DFT results

NiRuS₄ (P2₁/c, #14) by r2SCAN → energy above hull 14 meV/atom, cohesive energy 4.35 eV/atom, density 5.27 g/cm³
potassium tellurite (P3̄, #147), (011̄1) face by r2SCAN (remark: perhaps lowered by a distortion) → surface energy 0.3 J/m2
SrYPt₄ (F4̄3m, #216) by r2SCAN → absorption of a small sphere in water (400 to 700 nm) 15 μm²/μm³, absorption of a small sphere in water (700 to 1350 nm) 5.3 μm²/μm³
pyrite-type manganese ditelluride by r2SCAN+rVV10 → mean phonon frequency (Mn) 132 cm-1, mean phonon frequency (Te) 102 cm-1
Cr2CoIr5 (Amm2) by r2SCAN → sizes of spin moments (with spin-orbit coupling, Cr) 2.26 μB, sizes of spin moments (with spin-orbit coupling, Co) 1.92 μB, sizes of spin moments (with spin-orbit coupling, Ir) 0.39 μB, net spin moment (with spin-orbit coupling) 0.84 μB per formula unit
RuCo₂Ni (Cm, #8), +3% (010) biaxial strain by PBEsol → volume 12 Å³/atom
Bi4Ge3O12 (I-43d) by r2SCAN (remark: without LO-TO splitting) → highest zone-center phonon 814 cm-1 [expt.: highest zone-centre phonon 816 cm⁻¹ (cubic eulytite, single crystal, 300 K, polarized Raman)]
Co2RhNiAgAl5 (Amm2) by LDA → density of states within about 0.4 eV of the Fermi level 0.421 states/eV per atom